Q: What does r²SCAN give for KNaGdNbO5 (P4/nmm) (remark: without LO-TO splitting)?
A: The highest optical phonon frequency at Γ is 803 1/cm.

Q: What does r²SCAN give for In$_{6}$P$_{3}$NSb$_{2}$ (P3m1) (remark: without LO-TO splitting)?
A: The highest optical phonon frequency at Γ is 519 1/cm.

Q: What does HSE06 give for AgCd2GaTe4 (I-42m) (+1% biaxial strain in the (001) plane) (remark: without LO-TO splitting)?
A: The highest optical phonon frequency at Γ is 197 1/cm.

Task: estimate the MACE-MPA-0 (machine-learned potential) result for W$_{2}$SO$_{5}$ (P4mm) ((110) plane strained biaxially by +1.5%, remaining dimensions unchanged) (remark: doubtful: it relaxed to a cell whose proportions differ from the given one's by over 8%; without LO-TO splitting).
Answer: highest optical phonon frequency at Γ 1001 1/cm

Task: estimate the r²SCAN result for pyrochlore Lu$_{2}$Ge$_{2}$O$_{7}$ (remark: without LO-TO splitting).
Answer: highest optical phonon frequency at Γ 783 1/cm

When SbPO4 (monoclinic layered, P21/m) is measured, the highest zone-centre phonon is 1053 cm⁻¹ (powder, 300 K, Raman scattering).
Q: What does r²SCAN give for SbPO$_{4}$ (Cmcm) (remark: has imaginary modes; without LO-TO splitting)?
A: The highest optical phonon frequency at Γ is 1061 1/cm.

Task: estimate the SevenNet-0 (machine-learned potential) result for TbSCl (P4/nmm) (remark: without LO-TO splitting).
Answer: highest optical phonon frequency at Γ 301 1/cm

Q: What does r²SCAN give for V$_{2}$ZnSrO$_{7}$ (P2$_{1}$/c) (remark: without LO-TO splitting)?
A: The highest optical phonon frequency at Γ is 964 1/cm.

Task: estimate the r2SCAN+U result for 6H-Ru$_{2}$FeBa$_{3}$O$_{9}$ (remark: without LO-TO splitting).
Answer: highest optical phonon frequency at Γ 702 1/cm

Q: What does HSE06 give for PbZn3TeSe3 (Pm) (remark: without LO-TO splitting)?
A: The highest optical phonon frequency at Γ is 218 1/cm.

As measured, HgSe (F-43m) has a highest zone-centre phonon of 133 cm⁻¹ (90 K, Raman scattering).
Q: What does BEEF-vdW give for zinc-blende HgSe (F$\bar{4}$3m) (remark: without LO-TO splitting)?
A: The highest optical phonon frequency at Γ is 103 1/cm.

Q: What does Hartree-Fock give for Ga$_{3}$In$_{3}$Sc$_{2}$N$_{8}$ (P3m1) (remark: without LO-TO splitting)?
A: The highest optical phonon frequency at Γ is 790 1/cm.

Task: estimate the PBEsol result for BiAg$_{4}$K$_{2}$As (Pmm2) (remark: without LO-TO splitting).
Answer: highest optical phonon frequency at Γ 182 1/cm

Q: What does r2SCAN+rVV10 give for In3SbSe6 (P21/m) (remark: has imaginary modes; without LO-TO splitting)?
A: The highest optical phonon frequency at Γ is 214 1/cm.

Task: estimate the HSE06 result for Ga$_{2}$MgS$_{4}$ (P$\bar{4}$2m) (remark: without LO-TO splitting).
Answer: highest optical phonon frequency at Γ 359 1/cm

Task: estimate the PBEsol result for NbP$_{2}$ (C2/m) (ε$_{biax}$ = -0.5% in the (001) plane) (remark: without LO-TO splitting).
Answer: highest optical phonon frequency at Γ 440 1/cm

Task: estimate the r2SCAN+U result for DyVO3 (Pnma) (remark: without LO-TO splitting).
Answer: highest optical phonon frequency at Γ 665 1/cm

Task: estimate the HSE06 result for Ga$_{2}$TiZn (P4/mmm) (lattice fixed to that of MgTiGa$_{2}$) (remark: without LO-TO splitting).
Answer: highest optical phonon frequency at Γ 239 1/cm

Task: estimate the r2SCAN+U result for Li2MnSiO4 (Pc) (remark: without LO-TO splitting).
Answer: highest optical phonon frequency at Γ 922 1/cm

Task: estimate the PBEsol+SOC result for Na$_{3}$ClBr$_{2}$ (P$\bar{3}$m1) (remark: without LO-TO splitting).
Answer: highest optical phonon frequency at Γ 213 1/cm

In experiments on CO2 (alpha-CO2 (cubic), Pa-3), the highest zone-centre phonon is 2344 cm⁻¹ (film, 65 K, infrared transmission spectroscopy).
Q: What does LDA give for CO$_{2}$ (P4$_{2}$/mnm) (remark: without LO-TO splitting)?
A: The highest optical phonon frequency at Γ is 2389 1/cm.

Q: What does PBEsol give for Hg$_{2}$Zn$_{2}$SeTe$_{3}$ (P3m1) ((10$\bar{1}$0) plane strained biaxially by -2.4%, remaining dimensions unchanged) (remark: without LO-TO splitting)?
A: The highest optical phonon frequency at Γ is 201 1/cm.

Q: What does rVV10 give for HfTe$_{2}$ (P6$_{3}$mc) (ε$_{biax}$ = -2% in the (0001) plane) (remark: without LO-TO splitting)?
A: The highest optical phonon frequency at Γ is 181 1/cm.

Task: estimate the r²SCAN result for Fe$_{3}$MnTe$_{4}$ (Cm) (remark: without LO-TO splitting).
Answer: highest optical phonon frequency at Γ 225 1/cm

Q: What does PBEsol give for RuTi$_{2}$Zr$_{2}$ (R$\bar{3}$m) (remark: without LO-TO splitting)?
A: The highest optical phonon frequency at Γ is 236 1/cm.

Task: estimate the PET-OMat-S (machine-learned potential) result for SnGe$_{4}$Si$_{7}$ (Cm) (remark: without LO-TO splitting).
Answer: highest optical phonon frequency at Γ 454 1/cm

Q: What does rVV10 give for Li2H6PtO6 (P-3) (-2.25% biaxial strain in the (0001) plane) (remark: without LO-TO splitting)?
A: The highest optical phonon frequency at Γ is 3411 1/cm.

Task: estimate the MACE-MPA-0 (machine-learned potential) result for Al5RuU (P4/mmm) (remark: not the ground state; without LO-TO splitting).
Answer: highest optical phonon frequency at Γ 354 1/cm

Q: What does r²SCAN give for Hf$_{3}$Ba$_{4}$O$_{10}$ (I4/mmm) (remark: without LO-TO splitting)?
A: The highest optical phonon frequency at Γ is 709 1/cm.

Task: estimate the PBEsol result for Si$_{2}$CGe (Fmm2) (remark: without LO-TO splitting).
Answer: highest optical phonon frequency at Γ 683 1/cm

When unstrained GaSe (γ, R3m) is measured, the highest zone-centre phonon is 307.4 cm⁻¹ (single crystal, 298 K, A1 mode, Raman scattering).
Task: estimate the r2SCAN+D3(BJ) result for γ-GaSe (R3m) (under uniaxial strain of +1.6% in the [11$\bar{2}$0] direction, other dimensions fixed) (remark: without LO-TO splitting).
Answer: highest optical phonon frequency at Γ 307 1/cm

Task: estimate the PBEsol result for Hf2ZrN (Cmmm) (+2.4% uniaxial strain along [010]) (remark: without LO-TO splitting).
Answer: highest optical phonon frequency at Γ 627 1/cm